CaYBi (I4/mmm)
functional: r2SCAN+rVV10
C11: 68.9 GPa
C12: 22.2 GPa
C13: 27.9 GPa
C33: 94.8 GPa
C44: 24.8 GPa
C66: 35.1 GPa

corundum-structured Al2O3 (0001) with an Al (001) overlayer
functional: r2SCAN+rVV10 with HSE06 band edges
Schottky barrier Φ_n: 4.56 eV
expt.: Al on Al2O3: Schottky barrier for electrons 1.92 eV (film, higher-barrier interface of thin Al-Al2O3-Al sandwich, corrected for Schottky lowering, internal photoemission)

NiO2, sheet, two layers, turned 180°, O over O
functional: LDA
interlayer binding energy E_b of the two sheets: 0.078 J m⁻²

Mg2Ag9Sn (P4/mmm)
functional: r2SCAN
remark: metallic, and in good metals electrons carry most of the heat
bulk modulus divided by modulus of rigidity: 3.31
speed of longitudinal sound waves: 3.75 km/s
transverse wave speed c_T: 1.74 km/s
mean acoustic wave velocity: 1.96 km/s
Debye temperature θ_D: 223 K
minimum lattice thermal conductivity: 0.59 W/m-K

FeSi4P4 (P1)
functional: r2SCAN
remark: signs depend on the cell's orientation
electro-optic coefficient r61: 0.23 pm/V
electro-optic coefficient r31: 0.22 pm/V
electro-optic coefficient r13: 0.16 pm/V
electro-optic coefficient r51: 0.15 pm/V
electro-optic coefficient r42: 0.14 pm/V
electro-optic coefficient r41: 0.14 pm/V

TiRuZn4 (F-43m)
functional: r2SCAN
bulk modulus divided by modulus of rigidity: 1.71
speed of longitudinal sound waves: 5.81 km/s
transverse wave speed c_T: 3.33 km/s
mean acoustic wave velocity: 3.70 km/s
Debye temperature θ_D: 462 K
minimum lattice thermal conductivity: 1.2 W/m-K

Hf6CuTe2 (P-62m)
functional: r2SCAN
interband part of Im ε(ω) at a photon energy of 0.5 eV: 63
interband part of Im ε(ω) at a photon energy of 0.75 eV: 46
interband part of Im ε(ω) at a photon energy of 1 eV: 38
interband part of Im ε(ω) at a photon energy of 1.25 eV: 33
interband part of Im ε(ω) at a photon energy of 1.5 eV: 30
interband part of Im ε(ω) at a photon energy of 2 eV: 17

MnS2 (Pnnm), (100) surface, ending in S over Mn
functional: r2SCAN
local magnetic moment of the topmost Mn atoms: 3.26 μB

Zr4NiZn (I422)
functional: r2SCAN
absorption cross section per particle volume (C_abs/V) for a small sphere immersed in water, 400 to 700 nm: 16 μm²/μm³
absorption cross section per particle volume (C_abs/V) for a small sphere immersed in water, 700 to 1350 nm: 4.0 μm²/μm³

bcc cesium
functional: r2SCAN
volume per atom: 123.5 A^3/atom
expt.: volume 110.45 Å³/atom (5 K, diffraction)

Nb2Ir2GaSb (I-42d), vacant gallium site, optimal growth conditions for forming the defect
functional: r2SCAN with HSE06 band edges
charge-state +2 formation energy (E_F at the VB maximum): 2.81 eV
charge-state +1 formation energy (E_F at the VB maximum): 3.18 eV

K2LiCu2Cl6 (C2/m)
functional: r2SCAN+U+rVV10
main component V_zz of the EFG tensor at K: -0.65 ×10²¹ V/m²
asymmetry parameter η of the K EFG tensor: 0.30
magnitude of the K quadrupole coupling constant: 0.953 MHz
position of the highest-frequency peak in the potassium NQR spectrum: 0.484 MHz
main component V_zz of the EFG tensor at Li: 0.07 ×10²¹ V/m²
asymmetry parameter η of the Li EFG tensor: 0.06

ScAg2Au8 (C2/m)
functional: r2SCAN
mean imaginary part of the interband dielectric function from 800 to 2500 nm: 54

Sc3PtGa2AlGe2 (Amm2)
functional: r2SCAN
volume per atom: 17.4 A^3/atom

sulvanite-type Cu3VSe4 (110) grown on cubic Y2O3 (110)
functional: r2SCAN+rVV10 with HSE06 band edges
valence band offset of Cu3VSe4 with respect to Y2O3: 2.25 eV
conduction band offset of Cu3VSe4 with respect to Y2O3: -1.73 eV

BaPtRuO6 (P312)
functional: r2SCAN
first moment of the normalized barium partial phonon density of states: 86 1/cm
first moment of the normalized platinum partial phonon density of states: 183 1/cm
first moment of the normalized ruthenium partial phonon density of states: 248 1/cm
first moment of the normalized oxygen partial phonon density of states: 421 1/cm

MoPt2Si3 (Pmc21), (001) surface, top layer 2 Si, then MoPt2
functional: r2SCAN
E_vac − E_F: 4.96 eV

Pa2PtAl3 (P63/mmc)
functional: r2SCAN
volume per atom: 18.9 A^3/atom

Ta5GeSi2 (I4/mcm)
functional: r2SCAN
C11: 424 GPa
C12: 119 GPa
C13: 141 GPa
C33: 376 GPa
C44: 144 GPa
C66: 131 GPa

KSbP2S6 (P21), holes
functional: r2SCAN + spin-orbit coupling
maximum S²σ/τ at room temperature for abs(S) ≥ 100 μV/K: 5.0 ×10¹⁰ W/(m K² s)

magnesium selenite (MgSeO3) (Pnma), 300 K
functional: r2SCAN
phonon thermal conductivity: 6.2 W/m-K
monoisotopic lattice thermal conductivity: 6.3 W/m-K
phonon thermal conductivity for a grain size of 100 nm: 4.6 W/m-K
lattice heat diffusivity: 2.2 mm²/s
C_V: 2.75 MJ/(m³ K)
C_v-weighted anharmonic phonon linewidth as % of frequency: 1.8

TiZrTaSe6 (P3m1), biaxially strained by -3% in the (0001) plane
functional: LDA
computed bandgap energy: 0.00 eV

Np2O2Cl5 (C2/m)
functional: r2SCAN+U
computed energy gap including spin-orbit interaction: 0.00 eV

tin disulfide (SnS2), freestanding sheet
functional: rSCAN
CBM depth below vacuum: 5.21 eV

CoNiPd (Imm2)
functional: HSE06
magnetic moment per atom: 1.11 Bohr magnetons per atom

lead pyroarsenate (Pb2As2O7) (Imma), (100) surface
functional: r2SCAN
surface energy γ: 0.51 J m⁻²

Ta2Si (I4/mcm)
functional: r2SCAN
G: 125 GPa
modulus of elasticity: 317 GPa

AlSiP3 (Pnma), (001) surface
functional: band alignment in G0W0 (on r2SCAN's bands)
surface G₀W₀ ionization energy (IE) of the lowest-energy facet: 5.76 eV
EA (G0W0, most stable surface): 4.80 eV

TiIrAl (P63/mmc)
functional: r2SCAN
CIELAB lightness L*: 81
CIE 1976 a* coordinate: 2
b*: 2
chroma (C*_ab): 3

Zn3As2O6 (P21/c)
functional: PBEsol
heat of formation: -1.39 eV per atom

BaDy2PdO5 (P4/mbm)
functional: r2SCAN
G: 71.5 GPa
modulus of elasticity: 185 GPa
Poisson coefficient: 0.29
calculated density: 8.68 g/cm^3
B: 150 GPa
universal elastic anisotropy index: 0.29

BaIr3Zn2 (P6/mmm)
functional: r2SCAN
bare conduction-electron plasma energy E_p: 3.75 eV
lowest principal unscreened plasma frequency: 3.62 eV
lowest plasmon energy: 12.53 eV
quasi-static Q_LSPR (−ε_1/ε_2) at 633 nm: 0.39
solar energy absorption of an opaque layer: 34 %
daylight transmittance of a 10 nm film: 21 %